{"formula": "orthorhombic niobium ruthenium silicide NbRuSi", "sg": "Pnma", "xc": "r2SCAN", "energy above hull [meV/atom]": 0.0, "cohesive energy [eV/atom]": 6.53, "states at Fermi level [per eV per atom]": 0.69, "unenhanced Sommerfeld coefficient [mJ/(mol K²)]": 4.86, "density [g/cm³]": 8.34}
{"formula": "monoclinic intermetallic CaNiSn2", "sg": "P21/m", "xc": "r2SCAN", "energy above hull [meV/atom]": 10, "cohesive energy [eV/atom]": 3.79, "states at Fermi level [per eV per atom]": 0.42, "unenhanced Sommerfeld coefficient [mJ/(mol K²)]": 3.92, "density [g/cm³]": 6.09, "formation energy with spin-orbit coupling [eV/atom]": -0.475}
{"formula": "a-W7C3", "xc": "r2SCAN", "remark": "a learned potential made the glass", "states at Fermi level [per eV per atom]": 0.46, "bare Sommerfeld coefficient [×10⁻⁴ k_B/K per atom]": 1.3}
{"formula": "tetragonal magnesium orthotitanate (Mg2TiO4)", "xc": "r2SCAN", "vibrational entropy (50 K) [J/(mol K)]": 2.1, "vibrational entropy (100 K) [J/(mol K)]": 14.7, "vibrational entropy (200 K) [J/(mol K)]": 58.1, "vibrational entropy (298 K) [J/(mol K)]": 102.9, "vibrational entropy (600 K) [J/(mol K)]": 204.4, "vibrational entropy (1000 K) [J/(mol K)]": 289.1, "expt.": "Mg2TiO4 (alloy, Fd-3m): standard entropy 111.2 J/(mol K) (298 K, from measured MgTiO3 + MgO = Mg2TiO4 equilibrium)"}
{"formula": "orthorhombic titanium nickel phosphide Ti2NiP5", "sg": "Pnma", "xc": "r2SCAN", "energy above hull [meV/atom]": 0.0, "cohesive energy [eV/atom]": 4.69, "states at Fermi level [per eV per atom]": 0.24, "unenhanced Sommerfeld coefficient [mJ/(mol K²)]": 4.48, "density [g/cm³]": 4.48}
{"formula": "amorphous Pd81Si14Cu5", "xc": "r2SCAN", "remark": "a learned potential made the glass", "vibrational entropy at 300 K [k_B per atom]": 4.43, "zero-point energy [meV/atom]": 29.1}
{"formula": "Mg2Hf2Ti", "sg": "I4/mmm", "xc": "PBEsol+DMFT", "electronic heat capacity coefficient γ [mJ/(mol K²)]": 8.700}
{"formula": "orthorhombic intermetallic AgAu", "sg": "Pmmn", "xc": "r2SCAN", "energy above hull [meV/atom]": 26, "cohesive energy [eV/atom]": 3.20, "states at Fermi level [per eV per atom]": 0.27, "unenhanced Sommerfeld coefficient [mJ/(mol K²)]": 1.28, "density [g/cm³]": 14.53, "formation energy with spin-orbit coupling [eV/atom]": -0.050, "expt.": "Ag0.5Au0.5 (alloy, Fm-3m): formation enthalpy -0.95 kcal/mol (solid solution)"}
{"formula": "Th2Zn17-type Sm2Fe15Al2", "sg": "R-3m", "xc": "r2SCAN", "energy above hull [meV/atom]": 82, "states at Fermi level [per eV per atom]": 0.68, "unenhanced Sommerfeld coefficient [mJ/(mol K²)]": 30.2, "density [g/cm³]": 7.33, "net moment without 4f moments [μB per formula unit]": 36.91}
{"formula": "monoclinic intermetallic La2PdGa2", "sg": "C2/m", "xc": "r2SCAN", "energy above hull [meV/atom]": 19, "cohesive energy [eV/atom]": 4.34, "states at Fermi level [per eV per atom]": 0.34, "unenhanced Sommerfeld coefficient [mJ/(mol K²)]": 4.05, "density [g/cm³]": 7.39}
{"formula": "C15b YbCu4In", "xc": "r2SCAN", "energy above hull [meV/atom]": 0.0, "cohesive energy [eV/atom]": 3.60, "states at Fermi level [per eV per atom]": 0.65, "unenhanced Sommerfeld coefficient [mJ/(mol K²)]": 9.24, "density [g/cm³]": 9.83, "formation energy with spin-orbit coupling [eV/atom]": -0.277, "expt.": "Sommerfeld coefficient 49.98 mJ/(mol K²) (C15b (AuBe5 type), low-temperature phase below valence transition)"}
{"formula": "hexagonal tungsten iron phosphide W2Fe3P", "sg": "P63/mmc", "case": "(10-10) face, 8.2 Å thick film", "xc": "PBEsol+DMFT", "electronic heat capacity coefficient γ [mJ/(mol K²)]": 60.48}
{"formula": "tetragonal dysprosium palladium germanide DyPd2Ge2", "sg": "I4/mmm", "xc": "r2SCAN", "energy above hull [meV/atom]": 0.0, "states at Fermi level [per eV per atom]": 0.46, "unenhanced Sommerfeld coefficient [mJ/(mol K²)]": 5.40, "density [g/cm³]": 9.56}
{"formula": "trigonal intermetallic Sc2MgZr2", "sg": "P-3m1", "xc": "r2SCAN", "energy above hull [meV/atom]": 45, "cohesive energy [eV/atom]": 4.21, "states at Fermi level [per eV per atom]": 0.74, "unenhanced Sommerfeld coefficient [mJ/(mol K²)]": 8.70, "density [g/cm³]": 4.10}
{"formula": "orthorhombic ruthenium palladium nickel silicide RuPd4NiSi3", "sg": "Amm2", "xc": "PBEsol+DMFT", "electronic heat capacity coefficient γ [mJ/(mol K²)]": 10.854}
{"formula": "zinc-blende SiGe", "case": "1.5 GPa", "xc": "r2SCAN", "mean linear thermal expansion coefficient at 300 K [10⁻⁶/K]": 3.865, "mean Grüneisen parameter at 300 K": 0.628, "heat capacity at constant pressure at 300 K [J/(mol K)]": 42.62, "entropy at 298.15 K [J/(mol K)]": 48.66}
{"formula": "beta-molybdenum monoboride (MoB)", "xc": "r2SCAN", "vibrational entropy (50 K) [J/(mol K)]": 0.8, "vibrational entropy (100 K) [J/(mol K)]": 6.2, "vibrational entropy (200 K) [J/(mol K)]": 20.4, "vibrational entropy (298 K) [J/(mol K)]": 33.4, "vibrational entropy (600 K) [J/(mol K)]": 62.6, "vibrational entropy (1000 K) [J/(mol K)]": 86.8, "expt.": "MoB (tetragonal, I41/amd): standard entropy 25.3 J/(mol K) (298 K)"}
{"formula": "tetragonal NbS2 (niobium disulfide)", "sg": "P42/mnm", "case": "2.5 GPa", "xc": "PBEsol+DMFT", "electronic heat capacity coefficient γ [mJ/(mol K²)]": 3.927, "expt.": "NbS2 (phase not stated) at ambient pressure: Sommerfeld coefficient 10.71 mJ/(mol K²)"}
{"formula": "orthorhombic intermetallic SrPt5Au7", "sg": "Imm2", "xc": "r2SCAN", "energy above hull [meV/atom]": 39, "cohesive energy [eV/atom]": 4.40, "states at Fermi level [per eV per atom]": 0.45, "unenhanced Sommerfeld coefficient [mJ/(mol K²)]": 13.8, "density [g/cm³]": 17.01, "formation energy with spin-orbit coupling [eV/atom]": -0.230}
{"formula": "NaPd3Hg5", "sg": "P6/mmm", "case": "element: Na", "xc": "a learned potential, harmonic, on a structure that the potential relaxed and DFT didn't", "ratio of the lowest phonon gap's upper edge to its lower (1 if there is no gap) by a learned potential": 1, "zero-point energy by a learned potential [meV per atom]": 18.0, "vibrational entropy at 298 K by a learned potential [J/(mol K)]": 439.2, "mean frequency of Na's vibrations by a learned potential [cm⁻¹]": 82, "root-mean-square displacement of Na along one axis at 298 K by a learned potential [Å]": 0.290}
{"formula": "tetragonal intermetallic NbW2Ir3", "sg": "P4/mmm", "xc": "PBEsol+DMFT", "electronic heat capacity coefficient γ [mJ/(mol K²)]": 8.334}
{"formula": "SrCa2Cr3Ni3P6", "sg": "F222", "case": "at 9 GPa", "xc": "PBEsol+DMFT", "electronic heat capacity coefficient γ [mJ/(mol K²)]": 25.17}
{"formula": "orthorhombic Ti3CN2", "sg": "Immm", "xc": "PBEsol+DMFT", "electronic heat capacity coefficient γ [mJ/(mol K²)]": 5.844}
{"formula": "tetragonal zinc palladium oxide Zn2PdO3", "sg": "P-4m2", "xc": "r2SCAN, quasi-harmonic to first order, at constant pressure, with the electrons' part, if any", "heat capacity at constant pressure at 300 K by r2SCAN [J/(mol K)]": 119.4}